Calculated properties

Formula & Symmetry & System & Functional & Computed band gap E$_g$ [eV] & experiment \\
\hline
Mg2Hg2Se3Te & R3m & - & N12-SX & 0.83 & - \\
LiPaCl$_5$ & C2/c, no. 15 & - & HSE & 3.34 & - \\
K$_2$U$_2$HfTe$_6$ & C2/m, no. 12 & - & HSE & 0.51 & - \\
Hf2GaSb3 & P-4m2 & at 4.5 GPa & HSE & 0.00 & - \\
HfTaSeTe$_3$ & P1, no. 1 & - & HSE06+D3(BJ) & 0.00 & - \\
Sr5Se4Te & Immm & +2.4% uniaxial strain along [001] & r²SCAN & 2.33 & - \\
magnetite (Fe$_3$O$_4$) & Fd-3m, no. 227 & - & GGA-PBE & 0.00 & - \\
C$_2$H$_{16}$Ga$_9$N & P2$_1$, no. 4 & - & DD-PBE0 & 2.85 & - \\
BaSnZr$_2$O$_6$ & Imm2, no. 44 & - & GGA-PBEsol & 2.55 & - \\
Cs$_2$CdSn & Cmcm, no. 63 & - & HSE & 0.63 & - \\
CaTiH6 & R-3 & - & GGA-PBEsol & 0.00 & - \\
Sr$_2$Bi$_2$O$_7$ & C2/m, no. 12 & - & HSE & 2.59 & - \\
BN & P-6m2, no. 187 & - & HSE & 5.67 & optical gap = 6.04 eV (deep-UV cryogenic micro-photoluminescence of the exciton) \\
ZnIn2GeN4 & I-42m & - & B1WC & 1.58 & - \\
SrHg3Ga & I4mm & - & HSEsol & 0.00 & - \\
ZnSnSSe & P6$_3$mc, no. 186 & (0001) plane strained biaxially by +0.5% & revM11 & 5.23 & - \\
KLiMn(CO$_3$)(PO$_4$) & P2$_1$, no. 4 & - & HSE & 3.57 & - \\
Fr$_8$Br$_4$Cl$_3$ & C2/m, no. 12 & - & r2SCAN+rVV10 & 0.00 & - \\
Rb3KPd2As2 & Pm & - & HSE & 0.00 & - \\
Pd$_5$Zn$_6$(110) surface & C2/m, no. 12 & film thickness 10.5 Å & HISS & 0.00 & - \\
MgNiP$_2$O$_7$ & P-1, no. 2 & - & r2SCAN+U & 3.85 & - \\
Rb₄SeSO₆ & P3m1, no. 156 & - & PBE0-1/3 & 7.06 & - \\
La$_6$Al$_2$CO & Fm-3m, no. 225 & - & mBEEF & 0.00 & - \\
ScAlO$_3$ perovskite & Pnma, no. 62 & - & r2SCAN0 & 7.77 & - \\